SrBiO₃(010) (P2₁/c) with a Pb₂ZrTiO₆(100) (I4mm) [perovskite (110)] overlayer by r2SCAN+rVV10 -> shortest nearest-neighbour distance across the interface 2.01 Å
LaGaO₃(100) (Pnma) deposited on Cu₂ZnGeS₄(110) (I4̄2m), fit 2 by r2SCAN+rVV10 with HSE06 band edges -> valence band offset of LaGaO₃ with respect to Cu₂ZnGeS₄ -1.65 eV, conduction band offset of LaGaO₃ with respect to Cu₂ZnGeS₄ 2.20 eV
Rb2AgIrCl6 [I4/m] by DFT-r2SCAN -> second-order elastic constant C33 42.52 GPa, second-order elastic constant C44 6.46 GPa, VRH Poisson's ratio 0.390, longitudinal sound speed in the polycrystalline material 3.225 km/s, transverse sound velocity vt of the polycrystalline aggregate 1.369 km/s, Debye temperature ΘD from the average sound velocity 156.5 K
B2 ScAu by DFT-r2SCAN -> near-Fermi-level density of states (DOS, window half-width ≈ 0.2 eV) 0.630 states/eV per atom, average electron speed at the Fermi level 5.996 10⁵ m/s
ScGeSbO6 [P42nm], Sb vacancy by r2SCAN with HSE06 band edges -> ZPL (h⁺ capture at q = -2) 2.11 eV, classical hole capture barrier (q = -2) 0.08 eV
Ca2CuAu [Amm2] by DFT-r2SCAN -> shear modulus 21.2 GPa, tensile modulus 55.2 GPa, Poisson's ratio ν 0.30, mass density 5.78 g/cm³, modulus of hydrostatic compression 46.4 GPa, universal elastic anisotropy (AU) 0.24
Cu₂MoO₄ [Fddd] by DFT-r2SCAN -> energy offset between the first and second valence bands 0.00 eV
BaMg2Sb2 [P-3m1] by r2SCAN+rVV10 -> m* of holes parallel to the (001) plane 0.42 m0, hole mass parallel to the c-axis 0.66 m0
platinum diselenide [P3̄m1] by PBE+D3 -> formation energy -0.38 eV/atom
Mn4FeSiB2 [I4/mcm] by DFT-r2SCAN -> μ_0M (r2SCAN) 1.60 T
Gd2TaNbO8 [P2] by TASK -> net spin moment 1.17 μB/atom
Ba₂Pt₃RhO₁₂ [R3̄m] by DFT-r2SCAN -> cell volume per atom 13.8 Å³/atom
ScRu6As4 [P-6m2] by DFT-r2SCAN -> imaginary dielectric function ε2 (interband only) at 0.5 eV 31, imaginary dielectric function ε2 (interband only) at 0.75 eV 46, imaginary dielectric function ε2 (interband only) at 1 eV 37, imaginary dielectric function ε2 (interband only) at 1.25 eV 33, imaginary dielectric function ε2 (interband only) at 1.5 eV 31, imaginary dielectric function ε2 (interband only) at 2 eV 25
Ca₂Cu₃AgGa₄ [P4̄m2] by DFT-r2SCAN -> 3d orbital population per Cu atom (occupied states) 9.7, normalized first moment of the occupied Cu 3d projected density of states about EF -3.29 eV, 4d orbital population per Ag atom (occupied states) 9.7, normalized first moment of the occupied Ag 4d projected density of states about EF -5.46 eV, 4s orbital population per Ga atom (occupied states) 1.4, normalized first moment of the occupied Ga 4s projected density of states about EF -6.35 eV
LiVCl4 [P-1] by r2SCAN+U+rVV10 -> average phonon frequency of the Li atoms 271 cm-1, average phonon frequency of the V atoms 229 cm-1, average phonon frequency of the Cl atoms 189 cm-1
Y₂Rh₃In [P3̄m1] by DFT-r2SCAN -> C11 194 GPa, C12 105 GPa, C13 93.8 GPa, C33 202 GPa, C44 44.6 GPa, C14 5.2 GPa
AgGaTeSe [Cc], strontium on the silver site by DFT-HSE06 -> (1+/0) level relative to the valence band maximum 1.28 eV, donor ionization energy (1+/0) 0.01 eV
KNa2AlO3 [Pnma] by DFT-HSE06 -> computed band gap 4.83 eV
TiSi on CdSe(10-10) by r2SCAN with HSE06 band edges (remark: this method failed a lab check: a barrier's change between two contacts on one III–V crystal; this method failed a lab check: a barrier's change between two nitrides or other such compounds on Si or Ge) -> Schottky barrier to the conduction band -0.13 eV, Schottky barrier to the valence band 1.55 eV
MgZn2-type KAu₂ by r2SCAN, harmonic -> maximum phonon frequency (r2SCAN) 164 cm-1, minimum r2SCAN phonon frequency at cell-doubling zone-boundary points (negative if imaginary) 22 cm-1, ω_upper/ω_lower of the lowest phonon gap (r2SCAN, 1 if none) 1, single-axis r.m.s. atomic displacement √⟨u²⟩ of Au at T = 0 K (r2SCAN meta-GGA) 0.03727 Å, r2SCAN Au-projected mean phonon frequency ⟨ω⟩ 73 cm-1, r²SCAN average force constant of gold 72 N/m
Nb₃GeB [Cmcm] by DFT-r2SCAN -> Vzz(Ge) 1.63 ×10²¹ V/m², asymmetry parameter of the electric field gradient at Ge 0.24, absolute value of eQV_zz/h at the germanium nucleus 7.73 MHz, position of the highest-frequency peak in the germanium NQR spectrum 1.28 MHz, Vzz(B) -0.25 ×10²¹ V/m², asymmetry parameter of the electric field gradient at B 0.41
Ba₃RhSn₃ [C2/m] by DFT-r2SCAN -> nearest-neighbour Rh–Sn distance 2.67 Å, shortest Sn–Sn distance 2.99 Å, nearest-neighbour Ba–Rh distance 3.45 Å, nearest-neighbour Ba–Sn distance 3.46 Å
LaAgAuGe₂ [I4̄m2] by DFT-r2SCAN -> 5d orbital population per Au atom (occupied states) 9.6, normalized first moment of the occupied Au 5d projected density of states about EF -5.14 eV, 4s orbital population per Ge atom (occupied states) 1.4, normalized first moment of the occupied Ge 4s projected density of states about EF -9.01 eV, 4p orbital population per Ge atom (occupied states) 3.0, normalized first moment of the occupied Ge 4p projected density of states about EF -3.34 eV
MgAgAs-type ScAuSn by DFT-PBEsol -> cell volume per atom 22.1 Å³/atom [experiment: volume 22.04 Å³/atom (diffraction)]